Calculations on CaInO2Cl (1 0 0) (#12) (film thickness 5.4 Å) with HISS yield a computed direct band gap of 3.550 eV.
Calculations on Sr2Mn2O5 (Pbam) (at 300 K) with r2SCAN+U yield a phonon thermal conductivity in the a direction inside one 100 nm grain of 3.5 W/m·K, a single-grain lattice thermal conductivity κl (b axis, 100 nm grain) of 3.0 W/m·K and an intragrain lattice thermal conductivity along c for a grain size of 100 nm of 5.1 W/m·K.
Calculations on Cu15ZnAl4 (#123) with r²SCAN yield a magnetic moment of 0.0 μ_B/atom.
Calculations on Ba3Pd7Cu2 (#166) with r²SCAN yield a heat of formation of -0.5 eV per atom.
Calculations on SrAg3GaSe4 (#43) with r2SCAN+rVV10 yield a magnetic moment of 0.0 μ_B/atom.
Calculations on Ni18TlAl12Te2 (#123) with r²SCAN yield a density ρ of 6.95 g/cm^3, a decomposition energy ΔEd (compound minus competing phases) of 34 meV atom⁻¹, an atomization energy per atom of 4.57 eV per atom and a total DOS at the Fermi energy of 0.47 per eV per atom.
With HSE, we obtain for Ag2CuAl4 (R3m) (-3% biaxial strain in the (0001) plane, other dimensions held) a strain energy per atom of 20.89 meV atom⁻¹ and a half-trace of the in-plane stress tensor (compression negative) of -7.571 GPa.
Calculations on HfNb3C4 (Cmmm) with r²SCAN yield an imaginary part of the dielectric constant due to interband transitions at 3 eV of 9.5 and an imaginary part of the dielectric constant due to interband transitions at 5 eV of 13.
With r2SCAN+rVV10, we obtain for HgIn4Br4 (#12) a computed smallest valence-to-conduction band separation at the same k-point of 1.36 eV and a computed electronic band gap Eg with SOC included of 1.28 eV.
With PET-OMAD-S (machine-learned potential), we obtain for ordered Hg0.5Zn0.5Se0.25Te0.75 (11-20) (#156) (film thickness 8.7 Å) a surface energy per unit area of 0.2 J/m2.
With r²SCAN, we obtain for ordered Sr2CuW0.5Mo0.5O6 (#83) a dNN(Mo–O) of 1.91 Å, a dNN(W–O) of 1.91 Å, a dNN(Cu–O) of 1.96 Å and a dNN(Sr–O) of 2.63 Å.
Calculations on the (001) surface of Y5Ir3 (P4/ncc) (ending in Ir over 2 Y, 4 Y and 4 Ir) with r²SCAN yield a work function φ of 3.0 eV.
Calculations on zinc-site aluminum (Al_Zn) in Zn2WO4 (#15) (optimal growth conditions for forming the defect) with r2SCAN with HSE06 band edges yield a defect formation energy ΔHD,q (q = +1, EF = EV) of 1.14 eV and a defect formation energy ΔHD,q (q = 0, EF = EV) of 2.42 eV.
Calculations on face-centered cubic platinum (100) grown on orthorhombic AlGaN2 (010) [wurtzite (10-10)] with r2SCAN+rVV10 yield a minimum interfacial distance of 2.06 Å and an interface dipole Δ of 0.75 eV.
With the study of adsorption in HSE06+D4 (starting from r2SCAN's structures), we obtain for Ta2Mo (1 1 0) (#139) an O adsorption energy (HSE06+D4) of -2.25 eV.
With r²SCAN, we obtain for LiCa2Mg2AlN4 (#14) a magnetic moment of 0.0 μ_B/atom.
Calculations on Ti2PtAl3 (#166) with GGA-PBEsol yield a lowest ω_opt(Γ) (< 0 if imaginary) of 91.03 cm^-1.
With r2SCAN+rVV10 with HSE06 band edges, we obtain for a vacancy on the barium sublattice (V_Ba) in B1 barium selenide a trap level Et − Ev (−1/−2) of 0.92 eV and a trap depth Ec − Et (−1/−2) of 1.88 eV.
Calculations on C7H11NNiO8 (#2) with r2SCAN+U+rVV10 yield a width of the fully spin-polarized energy window below the VBM of 0.64 eV and a spin splitting between the conduction band edges of 0.03 eV.
With r²SCAN, we obtain for La2RhPt (#11) an unscreened Drude plasma frequency ħω_p of 4.51 eV, a minimum unscreened plasma energy over polarizations of 4.00 eV, a lowest-energy plasmon of 10.72 eV, a total solar absorptance of an opaque surface of 45 %, a visible light transmittance of a 10 nm film of 19 % and a hyperbolic window width of 0.00 eV.
Calculations on Cu3N (copper nitride) (#221) with r2SCAN+D4 yield a V/N of 13 Å3/atom. When it is measured, the volume is 13.87 Å³/atom (diffraction).
Calculations on Ba4CeMn3O12 (#166) (absolute temperature 600 K) with r2SCAN+U yield a median mean free path of heat-carrying phonons of 3.6 nm, a median group velocity of heat-carrying phonons of 2.4 km s⁻¹ and a median τ of heat-carrying phonons of 2.0 ps.
With HSE, we obtain for IrO(Se2O5)(SeO3) (#9) a largest absolute integrated magnetization in any O atomic sphere of 0.63 Bohr magnetons and a largest absolute integrated magnetization in any Ir atomic sphere of 0.29 Bohr magnetons.
With r²SCAN, we obtain for CaScAu2Ga2 (#164) an average Ca Bader charge of 1.45 e, an average Sc Bader charge of 1.61 e, an average Au Bader charge of -1.50 e and an average Ga Bader charge of -0.03 e.